Q: What does HSE06 give for MgSi(BO₃)₂ (space group R3̄)?
A: The theoretical minimum direct band gap is 8.05 eV.

Task: estimate the HSE06 result for thorium(IV) selenide (space group Pnma).
Answer: theoretical minimum direct band gap 1.23 eV

Task: estimate the HSE06 result for Mn₂GeSe₄ (space group I4̄2m).
Answer: theoretical minimum direct band gap 2.75 eV

Task: estimate the r2SCAN result for TlGd(CO3)2 (space group C2/c).
Answer: theoretical minimum direct band gap 4.23 eV and bandgap calculated with spin–orbit coupling (SOC) 4.10 eV

Q: What does HSE06 give for TlLaSe₂ (space group R3̄m)?
A: The theoretical minimum direct band gap is 2.72 eV and the bandgap calculated with spin–orbit coupling (SOC) is 2.17 eV.

Task: estimate the HSE06 result for PbYInBr₆ (space group P3̄1c).
Answer: theoretical minimum direct band gap 3.77 eV, bandgap calculated with spin–orbit coupling (SOC) 3.07 eV and theoretical direct band gap with SOC 3.07 eV

Task: estimate the HSE06 result for RbNaMnBr4 (space group P21/m).
Answer: theoretical minimum direct band gap 4.62 eV

Task: estimate the HSE06 result for Ca₂TaMoO₆ (space group P2₁/m).
Answer: theoretical minimum direct band gap 2.37 eV, theoretical density 6.19 g/cm^3 and energy above the convex hull of competing phases 31 meV atom⁻¹

Task: estimate the HSE06 result for KCuVCl₆ (space group C2).
Answer: theoretical minimum direct band gap 2.52 eV

Task: estimate the HSE06 result for MgTaF₆ (space group C2/m).
Answer: theoretical minimum direct band gap 2.36 eV

Task: estimate the HSE06 result for KRuInH₆ (space group P312).
Answer: theoretical minimum direct band gap 3.33 eV and bandgap calculated with spin–orbit coupling (SOC) 3.23 eV

Q: What does HSE06 give for wolframite-type scandium orthoniobate (space group P2/c)?
A: The theoretical minimum direct band gap is 5.16 eV and the bandgap calculated with spin–orbit coupling (SOC) is 5.13 eV.
In the lab, it shows a band gap of 4.8 eV (monoclinic wolframite-type, powder, UV-vis diffuse reflectance).

Q: What does HSE06 give for Cs₂SrPu₂O₇ (space group I4/mmm)?
A: The theoretical minimum direct band gap is 2.74 eV.

Q: What does vdW-DF2 give for α-manganese sulphate?
A: The theoretical minimum direct band gap is 2.26 eV.

Q: What does HSE06 give for K3NaPu2O9 (space group P-3m1)?
A: The theoretical minimum direct band gap is 2.84 eV.

Q: What does HSE06 give for Pa2O2SeS2 (space group R-3m)?
A: The theoretical minimum direct band gap is 1.49 eV, the bandgap calculated with spin–orbit coupling (SOC) is 1.22 eV and the theoretical direct band gap with SOC is 1.22 eV.

Task: estimate the HSE06 result for MoF3 (space group R-3c).
Answer: theoretical minimum direct band gap 4.11 eV and bandgap calculated with spin–orbit coupling (SOC) 3.90 eV

Task: estimate the HSE06 result for Cu₂PuO₂(PO₄)₂ (space group C2/m).
Answer: theoretical minimum direct band gap 3.36 eV

Q: What does r2SCAN give for orthorhombic Nd₂TiO₅ (remark: 4f levels left out)?
A: The theoretical minimum direct band gap is 4.00 eV.

Q: What does HSE06 give for Li₃TaSeS₃ (space group R3m)?
A: The theoretical minimum direct band gap is 4.25 eV, the bandgap calculated with spin–orbit coupling (SOC) is 3.90 eV and the theoretical direct band gap with SOC is 4.20 eV.

Q: What does HSE06 give for Sm2Si2O7 (space group P21/c) (remark: 4f levels left out)?
A: The theoretical minimum direct band gap is 6.50 eV.

Task: estimate the r2SCAN+rVV10 result for Tl₂BaI₄ (space group Cmmm).
Answer: theoretical minimum direct band gap 2.48 eV and bandgap calculated with spin–orbit coupling (SOC) 1.88 eV

Q: What does HSE06 give for YInSe₃ (space group R3m)?
A: The theoretical minimum direct band gap is 1.49 eV.

Task: estimate the HSE06 result for SrZrV₂O₈ (space group C2/m).
Answer: theoretical minimum direct band gap 4.58 eV and bandgap calculated with spin–orbit coupling (SOC) 4.49 eV